According to GFN1-xTB (tight binding), monoclinic Zr2MoWSe8 (Pm) ((2,2) superlattice) (remark: doubtful: it relaxed to a cell whose proportions differ from the given one's by over 8%) has a calculated band gap of 0.00 eV. In experiments on ZnTe (F-43m), the band gap is 2.25 eV (cubic, 300 K). According to HSE06, ZnTe (F-43m) has a calculated band gap of 2.32 eV. When Sr2ZnMoO6 (I4/m) is measured, the band gap is 2.7 eV (powder, diffuse reflectance). At the HSE06 level, tetragonal Sr2ZnMoO6 shows a calculated band gap of 3.65 eV. According to LDA, monoclinic TlSeO2F (P21/m) has a calculated band gap of 2.72 eV. According to HSE06, rhombohedral ZnIn2SnO6 (R3) has a calculated band gap of 3.02 eV. According to r2SCAN+D4, Ag2Tl (Cm) has a calculated band gap of 0.00 eV. According to HSE06, triclinic CuNpF6 (P-1) has a calculated band gap of 3.67 eV. When unstrained VC0.5 (alloy, orthorhombic, Pbcn) is measured, the band gap is 0 eV (a metal, no gap). According to HSE06, trigonal CV2 (P-3m1) (ε_[0001] = -2.4%, uniaxial) has a calculated band gap of 0.00 eV. According to HSE06, a (010) slab of orthorhombic TaNb2Mo3 (Cmmm) (9.2 Å thick film) has a calculated band gap of 0.00 eV. At the PBE0 level, orthorhombic OsCl4 (Cmmm) shows a calculated band gap of 2.80 eV. At the LDA level, tetragonal Zn4SSe3 (I-42m) shows a calculated band gap of 1.23 eV. According to HSE06, Cs2PaBr5F (I4mm) has a calculated band gap of 3.32 eV. At the HSE06 level, triclinic Pb(PF6)F (P-1) shows a calculated band gap of 7.21 eV. According to HSE06, monoclinic Nd2Si2O7 (C2/m) (remark: 4f levels left out) has a calculated band gap of 6.22 eV. According to HSE06, a randomly substituted solid solution of Ba3Mn0.5V1.5O8 (R-3m) has a calculated band gap of 3.79 eV. At the HSE06 level, Li4Tb3ErS8 (R-3m) (remark: 4f levels left out) shows a calculated band gap of 2.81 eV. According to r2SCAN, orthorhombic Ti3NiO (Cmcm) has a calculated band gap of 0.00 eV. At the HSE06 level, tetragonal Bi2ZnO4 (P42/mbc) shows a calculated band gap of 3.58 eV. According to r2SCAN, tetragonal CsKH2I4 (I422) has a calculated band gap of 4.22 eV. According to HSE06, a random alloy of In0.244Al0.756Sb (F-43m) has a calculated band gap of 1.69 eV. According to r2SCAN, orthorhombic CuPS (Pnma) has a calculated band gap of 0.00 eV. At the HSE06 level, GaPaV2O8 (Cmmm) shows a calculated band gap of 2.99 eV. At the SCAN+rVV10 level, Ba2IrZnO6 (Fm-3m) shows a calculated band gap of 0.41 eV. According to r2SCAN, Ti2IrCu (P4/mmm) has a calculated band gap of 0.00 eV. In the lab, ZnO (P63mc) shows a band gap of 3.2 eV (300 K). According to BLYP, trigonal ZnO (P3m1) has a calculated band gap of 0.90 eV. According to HSE06, cubic Rb2LiAsF6 (Fm-3m) (-3.6% axial strain along [001] at fixed cross-section) has a calculated band gap of 5.93 eV. According to r2SCAN+SOC, SrMgTaPt2 (I-4m2) has a calculated band gap of 0.00 eV. At the HSE06 level, rhombohedral K3Np3SnSe8 (R-3m) shows a calculated band gap of 0.00 eV. According to HSE06, monoclinic SeBrCl3 (Cc) has a calculated band gap of 3.26 eV. According to HSE06, CoFeAlO4 (P41) has a calculated band gap of 2.87 eV. According to evGW0@PBEsol, GaAl3Sb4 (P-4m2) has a calculated band gap of 1.45 eV. According to HSE06, orthorhombic RbErZnS3 (Cmcm) (remark: 4f levels left out) has a calculated band gap of 3.65 eV.